At the r2SCAN+U+rVV10 level, WCoMgCl7 (C2/m) shows a largest atomic magnetic moment of 2.64 μ_B, a magnetic polarization J of 0.00 T and an energy by which FM order is favored over the best competing order of -21 meV per magnetic atom. At the HSE06+D3 level, CuKF4 (Cmc21) shows a largest atomic magnetic moment of 1.24 μ_B, a magnetic polarization J of 0.00 T and an energy by which FM order is favored over the best competing order of -119 meV per magnetic atom. According to r2SCAN+U+rVV10, FeMnCs2Cl6 (P-3m1) has a largest atomic magnetic moment of 4.46 μ_B, a magnetic polarization J of 0.00 T and an energy by which FM order is favored over the best competing order of -1 meV per magnetic atom. According to r2SCAN, orthorhombic Cu3LaBa2O7 has a largest atomic magnetic moment of 0.42 μ_B, a magnetic polarization J of 0.00 T, an absolute spin polarisation at the Fermi level of 0.0 % and an energy by which FM order is favored over the best competing order of -27 meV per magnetic atom. At the r2SCAN level, HfFe2N3 (P-3m1) shows a largest atomic magnetic moment of 3.08 μ_B, a magnetic polarization J of 0.00 T, an absolute spin polarisation at the Fermi level of 0.0 % and an energy by which FM order is favored over the best competing order of -211.5 meV per magnetic atom. According to r2SCAN+rVV10, CrCuBr5 (C2/m) has a largest atomic magnetic moment of 2.82 μ_B, a magnetic polarization J of 0.00 T and an energy by which FM order is favored over the best competing order of -26 meV per magnetic atom. At the r2SCAN+U level, CoLiPO4 (Pc) shows a largest atomic magnetic moment of 2.53 μ_B, a magnetic polarization J of 0.00 T and an energy by which FM order is favored over the best competing order of -3 meV per magnetic atom. In experiments on CoLiPO4 (olivine, Pnma), the ordered moment is 3.35 μB (for Co). In experiments on CoLiPO4 (olivine, orthorhombic, Pnma), the saturation moment per atom is 0.5143 μB (along b, pulsed-field magnetization). According to r2SCAN, AlIrU (P-62m) has a largest atomic magnetic moment of 1.93 μ_B, a magnetic polarization J of 0.00 T, an absolute spin polarisation at the Fermi level of 0.0 % and an energy by which FM order is favored over the best competing order of -10 meV per magnetic atom. As measured, it has an ordered moment of 0.93 μB (for U, give or take 0.1, at a low temperature, by neutron diffraction, on a single crystal) and a saturation moment per atom of 0.32 μB (magnetization). According to r2SCAN+U, Cr3O2 (C2/m) has a largest atomic magnetic moment of 3.07 μ_B, a magnetic polarization J of 0.00 T, an absolute spin polarisation at the Fermi level of 0.0 % and an energy by which FM order is favored over the best competing order of -370.9 meV per magnetic atom. According to r2SCAN+U+rVV10, TiMnI4 (P-3m1) has a largest atomic magnetic moment of 4.63 μ_B, a magnetic polarization J of 0.00 T and an energy by which FM order is favored over the best competing order of -4 meV per magnetic atom. According to r2SCAN+U, RhNiNa2O6 (C2/c) has a largest atomic magnetic moment of 1.03 μ_B, a magnetic polarization J of 0.00 T and an energy by which FM order is favored over the best competing order of -50 meV per magnetic atom. At the r2SCAN+U level, Nb2FeO6 (P1) shows a largest atomic magnetic moment of 3.40 μ_B, a magnetic polarization J of 0.00 T and an energy by which FM order is favored over the best competing order of -2 meV per magnetic atom. Experimentally, Nb2FeO6 (Pbcn) has an ordered moment of 3.87 μB (for Fe, 4.2 K). According to r2SCAN, Ce3Ga2B12 (I4/mmm) (remark: the magnetic order is undecided) has a largest atomic magnetic moment of 0.94 μ_B, a magnetic polarization J of 0.00 T, an absolute spin polarisation at the Fermi level of 0.0 % and an energy by which FM order is favored over the best competing order of -2 meV per magnetic atom. At the r2SCAN level, NiMoO(PO4) (C2/c) shows a largest atomic magnetic moment of 1.65 μ_B, a magnetic polarization J of 0.00 T and an energy by which FM order is favored over the best competing order of -66 meV per magnetic atom. According to PBE, CsFeP (P4/nmm) has a largest atomic magnetic moment of 0.15 μ_B, a magnetic polarization J of 0.02 T, an absolute spin polarisation at the Fermi level of 12 % and an energy by which FM order is favored over the best competing order of 0.0 meV per magnetic atom. At the r2SCAN+rVV10 level, MnO(OH) (Pmn21) shows a largest atomic magnetic moment of 3.21 μ_B, a magnetic polarization J of 0.00 T and an energy by which FM order is favored over the best competing order of -68 meV per magnetic atom.